Simulation summary

1. BiMg2InO6 in R3: r²SCAN volume 11.8 Å³/atom
2. AlInO₆W in P312: PBEsol volume 10.5 Å³/atom
3. CaGe₂YZn₂ in P3̄m1: PBEsol volume 20.4 Å³/atom
4. Co₃MnSe₄ in P4/nmm: r2SCAN+rVV10 volume 18.9 Å³/atom
5. PbZrO4 in P2/c: r²SCAN volume 13.1 Å³/atom
6. Ge₄Hf₃Sb₄Zr in I4mm: AM05 volume 20.5 Å³/atom
7. Al₃BGaP₅ in Cm: MACE-MPA-0 (machine-learned potential) volume 18.9 Å³/atom
8. Ba3GeS5 in Pnma: LDA volume 25.7 Å³/atom [observed: volume = 27.49 Å³/atom (296 K, diffraction)]
9. Bi₈Co₅CuIr₄Sn₂Zr₁₀ in P2: r²SCAN volume 20.8 Å³/atom
10. MgGeO3 in R32: r2SCAN+rVV10 volume 9.5 Å³/atom [observed: MgGeO3 (C2/c): volume = 10.88 Å³/atom (293 K, diffraction)]
11. As₃Ga₅Te₃ in Pc: r²SCAN volume 26.5 Å³/atom
12. α-NaO₃V: MS2 volume 14.0 Å³/atom [observed: NaO3V (Cc): volume = 13.74 Å³/atom (diffraction)]
13. α-GeSe: revPBE (remark: it relaxed far from the starting structure) volume 38.4 Å³/atom [observed: volume = 22.57 Å³/atom (diffraction)]
14. Sr5CaO6 in C2/m: rigid-ion Morse (force field) volume 16.4 Å³/atom
15. Rb2CaMgSb2 in P-4m2: vdW-DF3-opt2 volume 36.2 Å³/atom
16. Ba3Ca2(BO3)3Cl in C2221: r²SCAN volume 15.5 Å³/atom